Calculated properties

## CdGa4P4S in R3m, C(P) center, at (0, 0, 0.25), Wyckoff 3a
DD-RSH-CAM results
(0/1-) charge transition level above the VBM: 0.06 eV
(0/1-) charge transition level below the CBM: 2.45 eV

## Ti4C3Sb in P63/mmc
r2SCAN meta-GGA results
energy width ΔE of the hyperbolic window: 0.00 eV
mean imaginary part of the interband dielectric function from 800 to 2500 nm: 36

## Ta14WIr in Cmmm
r2SCAN meta-GGA results
shear modulus: 74.4 GPa
modulus of elasticity: 201 GPa
Poisson's ratio (μ): 0.35
ρ_calc: 17.2 g/cc
K: 219 GPa
A^U: 0.03

## BaAs2 in Pc
r²SCAN+rVV10 results
energy above the convex hull: 0.0 meV/atom
cohesion energy: 3.77 eV per atom
ρ_calc: 5.40 g/cc

## MnNiZn2 in Fm-3m
r2SCAN meta-GGA results
Mn–Zn nearest-neighbor distance: 2.54 Å
Ni–Zn nearest-neighbor distance: 2.54 Å

## ZrRhP in Pnma
r²SCAN + spin-orbit coupling results
remark: The undoped crystal's own electrons and holes change the coefficient by 10 μV/K or more up to 10²¹ per cm³ at 300 K, up to 10²¹ at 600 K and up to 10²¹ at 900 K, and the second set's often at heavier doping and lower temperature too. Those values, of which some even have their sign reversed, hang on the overlap, and on giving electrons and holes the same relaxation time. r2SCAN can close a real gap. HSE06 gives these bands no gap
conductivity-to-relaxation-time ratio (undoped, c direction, 300 K): 19 ×10¹⁸ per Ω m s
conductivity-to-relaxation-time ratio (undoped, c direction, 600 K): 27 ×10¹⁸ per Ω m s
conductivity-to-relaxation-time ratio (undoped, c direction, 900 K): 34 ×10¹⁸ per Ω m s

## Mg12AuIn3 in P4/mmm
r2SCAN meta-GGA results
worst-axis resistivity scaling figure of merit ρ0 × λ: 15.7 ×10⁻¹⁶ Ω m²

## Sr2HfSnO6 in P21/c
r2SCAN meta-GGA results
K0: 166 GPa

## tetragonal Ta5Ge3(110) on an orthorhombic NiGe(001) substrate
r²SCAN+rVV10 results
separation work: 3.38 J m⁻²
shortest nearest-neighbour distance across the interface: 2.37 Å
ΔΦ (Ta5Ge3 relative to NiGe): -0.50 eV

## ordered Hg0.25Cd0.75Se in P-43m
r²SCAN+rVV10 results
V/N: 28.5 Å^3/atom

## Li3Pb2NpSe6 in C2/m
r²SCAN+rVV10 results
DOS at the Fermi level: 0.30 per eV per atom

## ordered CdSe0.25S0.75 in Pmn21
r2SCAN meta-GGA results
thermal expansion contribution to the band gap temperature coefficient at room temperature: -0.03 meV/K
lattice expansion contribution to the zero-point renormalization of the band gap: -10 meV
band gap shift at room temperature due to zero-point and thermal lattice expansion: -13 meV

## ZrRhGa in P-62m
r2SCAN meta-GGA results
formation energy from the elements: -0.90 eV per atom

## TaNbMo4 in Cmmm
r2SCAN meta-GGA results
K0: 247 GPa

## Cs2Rb2ZnP2 in R-3m
r²SCAN+rVV10 results
m*_DOS (electrons): 0.31 m_e
effective density of states in the conduction band at room temperature: 4.3e+18 cm⁻³
energy separation to the next conduction band: 1.34 eV
effective mass of a hole (m*h): 1.6 m_e
valence-band density-of-states effective mass: 3.3 m_e
effective density of states in the valence band at room temperature: 1.5e+20 cm⁻³

## Ca3Mg2Cu2Sb4 in P-3m1, (0001) surface
r2SCAN meta-GGA results
surface ionization potential: 2.86 eV

## lanthanum phosphate in P6222
r2SCAN meta-GGA results
mean force-constant self-term for La: 194 N/m
mean force-constant self-term for P: 1015 N/m
mean force-constant self-term for O: 324 N/m

## olivine-type CaMnSiO4
HSE06 hybrid DFT results
computed Eg: 4.22 eV

## Co7Sn3 in C2/m
HSE06 hybrid DFT results
net magnetic moment μ: 1.15 Bohr magnetons per atom

## C12H16AgBF4N4O2 in P-4
r²SCAN+rVV10 results
K0: 15 GPa

## Hf(O2)(SO4) in Pnma
r2SCAN meta-GGA results
m*_DOS (electrons): 4.6 m_e
effective density of states in the conduction band at room temperature: 2.5e+20 cm⁻³
energy separation to the next conduction band: 0.00 eV
effective mass of a hole (m*h): 3.1 m_e
valence-band density-of-states effective mass: 12 m_e
effective density of states in the valence band at room temperature: 1.1e+21 cm⁻³

## interface between Au(111) and WSi2(101)
r²SCAN+rVV10 results
ideal work of separation (W_sep): 2.76 J m⁻²
Wad (capped at 2γ_metal): 2.45 J m⁻²
contact angle: 0 deg
interfacial spacing d: 1.92 Å

## LiAuS in Fddd
HSE06 hybrid DFT results
optical dielectric constant: 5.90
optical refractive index: 2.43
birefringence Δn: 0.075
normal-incidence reflectance below the band gap: 0.174
optical polarizability: 8.47 Å³ per formula unit

## Y2RhIr4Ge3 in P-4m2
r2SCAN meta-GGA results
electron occupation of the 4d subshell per yttrium atom: 2.0
occupied Y 4d band center relative to the Fermi level: -2.88 eV
electron occupation of the 4d subshell per rhodium atom: 8.2
occupied Rh 4d band center relative to the Fermi level: -3.05 eV
electron occupation of the 5d subshell per iridium atom: 8.1
occupied Ir 5d band center relative to the Fermi level: -3.20 eV

## Cs2CdBr3Cl in Immm
r²SCAN+rVV10 shifted to the HSE06 gap results
direct optical absorption onset E_onset at 1 μm⁻¹: 4.17 eV
computed absorption threshold measured from the band-gap energy: 0.40 eV
direct optical absorption onset E_onset at 10 μm⁻¹: 4.80 eV
α_dir(589 nm): 0.00 per μm
ideal solar cell efficiency for a 0.5 μm thick absorber with direct absorption only: 0.0 %

## cadmium indate in I41/amd, Mo(Cd) center, 1 out of 4
TASK results
remark: doubtful: the moment doesn't fit the electron count, so bands are partly filled on this k-mesh
total magnetization of the cell: 2.778 μB
maximum site-projected spin moment: 2.187 μB

## Ba2Pd6ZnB in R-3m
r2SCAN meta-GGA results
ħω_p: 3.15 eV
Fermi-surface rms average of vF: 4.81 ×10⁵ m/s
ρ0 × λ: 25.0 ×10⁻¹⁶ Ω m²
lowest plasma frequency ωp: 2.96 eV
largest intraband plasma frequency: 3.25 eV
electrical resistivity times electron mean free path (ρ·λ) for transport along the best axis: 24.5 ×10⁻¹⁶ Ω m²

## melt-quenched amorphous silicon boron oxynitride (Si0.9B0.1O1.3N0.433)
r²SCAN+rVV10 results
remark: a learned potential made the glass
clamped-ion relative permittivity: 2.50
static dielectric constant (electronic + ionic): 4.57

## orthorhombic Sb2Se3 in Pnma
G0W0 from HSE06 with spin-orbit coupling results
E_inv (G0W0, negative for inverted bands): 1.79 eV
classification margin from one-shot GW: 1.79 eV

## defect chalcopyrite zinc gallium selenide
MS2 results
computed minimum vertical gap between the valence and conduction bands: 1.91 eV
lab value: band gap = 2.47 eV (powder, 295 K, diffuse reflectance)

## C13H8Cl2O in C2/c
r²SCAN+rVV10 results
hole effective mass at 3° from the c axis: 8.7 m_e
hole mass along the b-axis: 15 m_e
hole effective mass at 3° from the normal to the bc plane: 38 m_e

## CoCu2Al2 in Imm2
r2SCAN meta-GGA results
computed Eg: 0.00 eV